Simulation summary

Crystal & Symmetry & lab value & Functional & Cell volume per atom [A^3/atom] \\
\hline
collapsed tetragonal CaFe2As2 & I4/mmm & - & PET-OMAD-S (machine-learned potential) & 15.8 \\
cubic ZnGa$_2$ & No. 225 & - & r²SCAN & 17.9 \\
PdPtNi6 & P4/mmm & - & PET-OMat-S (machine-learned potential) & 12.1 \\
rhombohedral cesium hexafluoroantimonate & No. 148 & volume 18.62 Å³/atom (diffraction) & r2SCAN+rVV10 & 17.1 \\
BiSnTe2 & R-3m & - & r2SCAN+rVV10 & 32.0 \\
rutile vanadium dioxide & No. 136 & volume 9.77 Å³/atom (diffraction) & r²SCAN & 9.7 \\
LiNiCoO3 & C2/m & - & r2SCAN+U & 8.5 \\
Cd(OH)2 & Pmn21 & Cd(OH)2 (Cm): volume 9.85 Å³/atom (diffraction) & r2SCAN+D4 & 9.7 \\